Calculated properties

ZrNbO3N [#4] was studied in HSE06, where its ε_∞ equals 6.07, its min ω_opt(Γ) equals 137 cm⁻¹ and its frequency of the highest optical mode at the Γ point (LO–TO splitting included) equals 822 cm⁻¹.
Within r²SCAN+rVV10, Hf2O3Se [#166] is found to have a mass per unit volume of 9.03 g/cm3, an energy relative to competing phases of 289 meV atom⁻¹ and a cohesive energy of the solid of 7.10 eV atom⁻¹.
La3Ag2Zn2 [#71] was studied in r²SCAN, where its ε_1 at 633 nm equals -13 and its Im(ε) at 633 nm equals 14.
Li3VSiO4(CO3) [#11] was studied in r²SCAN+U shifted to the HSE06 gap, where its direct absorption onset at α = 1 μm⁻¹ equals 3.43 eV, its calculated energy difference ΔE (absorption onset minus band gap) equals 0.01 eV, its direct absorption onset at α = 10 μm⁻¹ equals 5.57 eV, its direct optical absorption coefficient α at λ = 589 nm equals 0.00 per μm and its η_max of an ideal 0.5 μm thick solar cell (direct transitions only) equals 0.6 %.
Within r²SCAN, HgSb2SeSCl2 [#8] ((100) plane strained biaxially by +1%) is found to have an average volume per atom of 29.3 Å³/atom.
Within r²SCAN, Zr2IrGa3 [Cm] (remark: metallic, and in good metals electrons carry most of the heat) is found to have a bulk modulus divided by modulus of rigidity of 2.41, a speed of longitudinal sound waves of 4.86 km s⁻¹, a shear sound velocity of 2.51 km s⁻¹, a Debye-averaged speed of sound of 2.82 km s⁻¹, a Debye temperature T_D of 324 K and a glass limit of κ_lat of 0.82 W/mK.
Within r²SCAN+U+rVV10, Li2CoI4 [#121] is found to have an average Bader charge of Li of 0.89 e, an average Bader charge of Co of 0.91 e and an average Bader charge of I of -0.67 e.
Na3NiH5 [#63] was studied in r²SCAN, where its electron effective mass along b equals 0.50 m_e, its electron mass parallel to the c-axis equals 0.50 m_e and its electron effective mass along a equals 0.89 m_e.
TbYAl [Pnma] (no spin) was studied in r²SCAN, where its average volume per atom equals 26.6 Å³/atom.
Cs2AgScI6 [#225] was studied in HSE06, where its calculated E_g (direct) equals 3.17 eV, its calculated E_g (with SOC) equals 2.85 eV and its calculated lowest direct energy gap with spin–orbit effects equals 3.10 eV.
TaN(10-10) (P-6m2) on a Cs2SnCl6(100) substrate was studied in r²SCAN+rVV10, where its shortest interatomic distance across the interface equals 3.29 Å and its dipole potential step across the interface equals 0.210 eV.
Sb-121 Mossbauer data on SrBiSb2 [#123] was studied in r²SCAN+rVV10, where its isomeric shift of Sb referred to InSb equals -2.68 mm/s, its electric quadrupole interaction parameter eQV_zz for antimony equals -12.26 mm/s, its principal EFG component V_zz at the Sb site equals 28.0 ×10²¹ V/m² and its asymmetry parameter η of the Sb EFG tensor equals 0.02.
MgZn2IrO6 [#146] was studied in r²SCAN, where its average volume per atom equals 10.5 Å³/atom.
CrNiRh2 [#47] was studied in r²SCAN, where its interband ε_2 at 3 eV equals 21 and its interband ε_2 at 5 eV equals 6.0.
Ag3Cu2F7 [#139] was studied in HSE06, where its magnitude of the largest Cu magnetic moment within atomic spheres equals 0.83 μ_B.
In the lab, CO2 (alpha-CO2 (cubic), Pa-3) shows a highest zone-centre phonon of 2344 cm⁻¹ (film, 65 K, infrared transmission spectroscopy). CO2 [#136] was studied in PET-MAD-S 1.6+D3(BJ) (machine-learned potential) (remark: without LO-TO splitting), where its top zone-centre optical mode equals 2276 cm⁻¹.
Within r²SCAN+rVV10, Zn4Sb2Te3 [#18] is found to have a calculated E_g (direct) of 1.32 eV.
Ba(BF4)F [#31] was studied in r²SCAN, where its frequency of the highest optical mode at q = 0 neglecting LO–TO splitting equals 1168 cm⁻¹, its Raman shift of the strongest line from 120 to 400 cm⁻¹ equals 195 cm⁻¹, its Raman scattering efficiency of the strongest peak in the 120–400 cm⁻¹ range equals 7.2 10⁻⁹ per cm and steradian, its peak area of the strongest Raman mode in the 120–400 cm⁻¹ region normalized to the area of the entire spectrum equals 14 % and its Raman efficiency summed over all non-longitudinal modes between 120 and 400 cm⁻¹ equals 26.6 10⁻⁹ per cm and steradian.
Within r²SCAN+rVV10, As0.07Sb0.07Te0.86 glass (remark: a learned potential made the glass) is found to have a harmonic specific heat at 500 K of 0.200 J/g·K and a harmonic specific heat at 600 K of 0.201 J/g·K.
Within HSE06, Fr2NaGdI6 [#225] is found to have a calculated E_g (direct) of 3.96 eV and a calculated E_g (with SOC) of 3.61 eV.
A complex of a Ge-site vacancy and a P dopant on a Ge site in zinc-blende Si0.5Ge0.5 (ordered alloy) was studied in HSE06 (remark: P_Ge–v_Ge(+1) can rearrange into a lower defect; P_Ge–v_Ge can rearrange into a lower defect), where its net spin magnetic moment m_s at defect charge +1 equals 0 μ_B.
CeTcPO [#129] was studied in r²SCAN, where its μ_Ce equals 0.59 μ_B and its μ_Tc equals -0.21 μ_B.
KSnAs [P63mc] (at 300 K) was studied in r²SCAN+rVV10, where its a-axis κ_ph within one 100 nm crystallite equals 2.7 W/mK, its intragranular κ_lat along the b axis (grain size 100 nm) equals 2.7 W/mK and its κ_L ∥ c (within one 100 nm grain) equals 1.6 W/mK.
A (10-10) slab of Sc6As5Se [#187] was studied in r²SCAN, where its r2SCAN energy change on adsorption of NH3 without dissociation equals -1.31 eV.
LaYCu2O2Te2 [P4mm] was studied in r²SCAN (remark: signs depend on the cell's orientation), where its electro-optic coefficient r13 equals 1.48 pm/V, its electro-optic coefficient r33 equals -0.72 pm/V and its electro-optic coefficient r51 equals -0.31 pm/V.
Within r²SCAN+rVV10, an Ag(001)/polar orthorhombic hafnia-structured ZrO2(100) stack is found to have an interface distance d_int of 2.11 Å.
Sc4Mg3Fe [#123] was studied in r²SCAN, where its average local spin moment of iron inside atom-centered spheres equals 2.28 μ_B.
Ca2LaNbO6 [C2/m] was studied in PBEsol, where its lowest zone-centre optic mode frequency (negative when imaginary) equals -55.42 cm⁻¹, its average high-frequency dielectric constant equals 4.750 and its n_∞ (orientational average) equals 2.179.
Within r²SCAN, ZnSiN2 [#122] is found to have a principal EFG component V_zz at the Zn site of 4.10 ×10²¹ V/m², an asymmetry parameter η of the Zn EFG tensor of 0.00, an abs(C_Q) for Zn of 12.1 MHz, a highest ν_NQR(Zn) of 3.63 MHz, a principal EFG component V_zz at the Si site of -0.79 ×10²¹ V/m² and an asymmetry parameter η of the Si EFG tensor of 0.00.
Within r²SCAN+U, FeBPO4(OH)2 [P3221] is found to have a spontaneous magnetization of 0.45 T.
Within r²SCAN+rVV10, C14H16N2O2S4 [#14] is found to have a closest H–N contact distance of 1.02 Å, a closest C–H contact distance of 1.09 Å, a closest C–O contact distance of 1.23 Å, a closest C–N contact distance of 1.36 Å, a nearest-neighbour spacing d(C–C) of 1.40 Å and a closest C–S contact distance of 1.75 Å.
Experiment gives Co (fcc, Fm-3m) a vacancy formation energy of 1.25 eV (polycrystal, 833 to 1333 K, inferred from quenched-in internal friction, attribution to single vacancies uncertain, quenching). The neutral vacancy in Co [#225] (under cobalt-rich conditions) was studied in r²SCAN, where its defect formation enthalpy ΔH_f equals 1.81 eV.